{"formula": "Sn2Cu5S7", "sg": "No. 5", "case": "(100) in-plane biaxial strain of +1.2%", "xc": "DFT-r2SCAN", "V/N [Å3/atom]": 20, "measured": "unstrained Sn2Cu5S7 (C2): volume 19.59 Å³/atom (293 K, diffraction)"}
{"formula": "Al3GaS2Se4", "sg": "No. 1", "xc": "DFT-r2SCAN", "V/N [Å3/atom]": 24}
{"formula": "ZrAgZn", "sg": "P-62m", "xc": "DFT-PBEsol", "V/N [Å3/atom]": 18}
{"formula": "CaRh3O4", "sg": "No. 223", "xc": "DFT-r2SCAN", "V/N [Å3/atom]": 11}